Calculations on Ba₂Cu₂STeSe (Cm, no. 8) (-1% biaxial strain parallel to (001)) with M06-2X yield a calculated E<sub>gap</sub> of 4.1 eV. With r²SCAN, we obtain for Sr3IrZn3 (C2/m) a calculated E<sub>gap</sub> of 0.0 eV. Calculations on MnSn<sub>2</sub>Te<sub>3</sub> (Pnma) with HSE yield a calculated E<sub>gap</sub> of 0.9 eV. Calculations on CsAu5Ga9 (P63/mmc) with r²SCAN yield a calculated E<sub>gap</sub> of 0.0 eV. With r²SCAN, we obtain for Ca3Ir4Ge4 (I-43m) a calculated E<sub>gap</sub> of 0.0 eV. In the lab, it shows a band gap of 0 eV (metallic, no gap). With HSE, we obtain for NaZnVF6 (P-31c) a calculated E<sub>gap</sub> of 3.7 eV. Calculations on PbCeAg<sub>2</sub>Cl<sub>8</sub> (P2/m) with HSE yield a calculated E<sub>gap</sub> of 1.1 eV. With GW (G0W0@r2SCAN), we obtain for BeAl<sub>2</sub>C<sub>2</sub> (R3m) a calculated E<sub>gap</sub> of 1.9 eV. Calculations on wolframite-type MnMoO4 (P2/c) (-2.25% biaxial strain in the (001) plane) with r²SCAN yield a calculated E<sub>gap</sub> of 0.4 eV. With HSE, we obtain for Tm2S3 (Pnma) (remark: 4f levels left out) a calculated E<sub>gap</sub> of 1.4 eV. As measured, Tm2S3 (cubic) has a band gap of 2.43 eV. With r²SCAN, we obtain for ScSn (Pnma) a calculated E<sub>gap</sub> of 0.0 eV. With r2SCAN+rVV10, we obtain for C<sub>13</sub>H<sub>17</sub>NO<sub>2</sub>S (P-1) a calculated E<sub>gap</sub> of 3.3 eV. With evGW0, we obtain for LiBe<sub>2</sub>AlS<sub>4</sub> (Pna2<sub>1</sub>) a calculated E<sub>gap</sub> of 5.9 eV. With HSE, we obtain for Li<sub>2</sub>NdCuOSeS (Pmmn) (remark: 4f levels left out) a calculated E<sub>gap</sub> of 3.0 eV. With HSE, we obtain for LiAcIrO<sub>5</sub> (C2/c) a calculated E<sub>gap</sub> of 1.6 eV. With r²SCAN, we obtain for Sr<sub>3</sub>AlN<sub>3</sub> (P6<sub>3</sub>/m) a calculated E<sub>gap</sub> of 0.8 eV.